Q: What does r²SCAN+rVV10 give for I4/mmm TiAl3(112) on P4/ncc Sr3SiO5(110) (remark: this method failed a lab check: work of separation)?
A: The ideal work of separation is 1.20 J m⁻².

Task: estimate the r²SCAN+rVV10 result for P₂Se₇ (P-1, triclinic).
Answer: computed VBM–CBM gap 1.22 eV

Q: What does r²SCAN shifted to the HSE06 gap give for Hf₃Pd₄Bi₄ (I-42m, tetragonal)?
A: The computed energy difference ΔE (absorption onset minus band gap) is 0.63 eV, the threshold energy for direct absorption of 10 per micrometer is 1.09 eV, the coefficient of direct absorption for 589 nm light is 58 per μm and the ideal solar cell efficiency for a 0.5 μm thick absorber with direct absorption only is 5.1 %.

Task: estimate the r²SCAN result for SrCo2Ga3 (P6/mmm).
Answer: net spin moment 0.00 μ_B/atom

Task: estimate the r²SCAN+rVV10 result for CoO (100) on top of tetragonal GeO₂ (110).
Answer: ideal work of separation 1.15 J m⁻², shortest nearest-neighbor distance across the interface 2.03 angstrom and interface dipole potential step ΔV -1.61 eV

Q: What does r²SCAN give for BiMoO4F (C2/m)?
A: The isochoric specific heat capacity (298 K) is 0.357 J g⁻¹ K⁻¹.

Task: estimate the r²SCAN+U result for CeB₂O₄F (Pbca, orthorhombic).
Answer: EFG Vzz (F) -2.26 ×10²¹ V/m² and fluorine electric field gradient (EFG) asymmetry parameter 0.35

Q: What does r²SCAN give for Sc₃Hf₂Si₄ (P4₁2₁2, tetragonal)?
A: The N_3d(EF) of Sc in states/(eV·Sc atom) is 0.85, the N_5d(EF) of Hf in states/(eV·Hf atom) is 0.99 and the N_3p(EF) of Si in states/(eV·Si atom) is 0.13.

Q: What does r²SCAN give for Sr5B4TeO14 (P4/mnc)?
A: The atomic volume is 12.6 Å^3/atom.
Experimentally, it has a volume of 12.52 Å³/atom (293 K, diffraction).

Q: What does TM give for HfRu2Si2 (I4/mmm)?
A: The heat of formation is -0.80 eV atom⁻¹.

Q: What does r²SCAN+rVV10 give for SnBi₂As₃ (I4/mmm, tetragonal)?
A: The ratio of absorption cross-section to particle volume for a small sphere suspended in water at wavelengths of 400 to 700 nm is 3.9 μm²/μm³ and the ratio of absorption cross-section to particle volume for a small sphere suspended in water at wavelengths of 700 to 1350 nm is 1.1 μm²/μm³.

Task: estimate the r²SCAN+rVV10 result for AgTiPS₅ (P-1, triclinic).
Answer: electron effective mass m* (in-plane) 1.9 m₀, electron effective mass for density of states calculations 3.2 m₀, effective density of states in the conduction band at 300 K 1.4e+20 cm⁻³, ΔE to next CB 0.01 eV, valence-band hole effective mass 4.8 m₀ and in-plane effective mass of holes 5.7 m₀

Task: estimate the optB86b-vdW result for Zr3HfTi2Ge2P (Amm2) (remark: doubtful: it includes the strain energy of another functional's geometry).
Answer: mixing energy relative to Zr₃Ti₃Ge₂P and Zr₃Hf₃Ge₂P in the P-62m structure 7.662 meV atom⁻¹

Q: What does GGA-PBEsol give for FrAuS (Cmcm, orthorhombic)?
A: The average electronic part of the relative permittivity is 4.666 and the orientationally averaged refractive index in the long-wavelength limit is 2.160.

Q: What does r²SCAN give for BaInF5 (P21/c)?
A: The bulk modulus is 47 GPa.

Q: What does r²SCAN give for Ba₂CaPd₂ (Immm, orthorhombic)?
A: The atomic volume is 32.7 Å^3/atom.

Task: estimate the r²SCAN+rVV10 result for BaYS2 (R-3m).
Answer: first-neighbor distance r(Y–S) 2.79 angstrom and first-neighbor distance r(Ba–S) 3.13 angstrom

Q: What does r²SCAN give for Ti₃Mn₂Ga₃ (P-62m, hexagonal)?
A: The worst-axis resistivity scaling figure of merit ρ0 × λ is 35.5 ×10⁻¹⁶ Ω m² and the spin polarisation of the current is 58 %.

Task: estimate the r²SCAN result for CaNiCuP2 (I-4m2).
Answer: density of states at the Fermi level 0.25 per eV per atom

Task: estimate the GGA-PBEsol result for Ni₉GeSb₂ (P4/mmm, tetragonal).
Answer: heat of formation -0.22 eV atom⁻¹

Task: estimate the a hybrid's calculation of manganese's light (HSE06 ΔSCF on r²SCAN+U's structure, scaled to measurement) result for zinkosite (ZnSO₄).
Answer: Eem(Mn²⁺) 1.79 eV

Task: estimate the r²SCAN result for GaSc3N3As (P3m1).
Answer: mass density 4.136 g/cm3, mean nearest-neighbor separation 2.119 angstrom, lattice constant a 3.573 angstrom, lattice parameter c 11.67 angstrom and mean first-shell distance at the Sc site 2.126 angstrom

Task: estimate the r²SCAN+rVV10 result for CoRhBi (F-43m, cubic).
Answer: maximum atomic magnetic moment μ_max 1.63 Bohr magnetons, magnetic polarization J 0.49 T, magnitude of the spin polarisation of the Fermi-level density of states 55 % and FM stabilisation energy against the most favourable competing order 95 meV per magnetic atom

Task: estimate the r²SCAN + spin-orbit coupling result for Li₃ScF₆ (P-3c1, trigonal).
Answer: spin splitting ΔEVB 0.00 meV, valence-band spin-splitting coefficient α 0.00 eV Å, conduction-electron spin splitting 0.00 meV and linear spin-splitting coefficient of the conduction band 0.00 eV Å